First-principles data

* CaGdLuO4 (Pnma): an estimate of Ce³⁺'s light (PBEsol ΔSCF and a learned potential's force constants, scaled to measurement) estimated energy of Ce³⁺'s 5d-4f emission 2.23 eV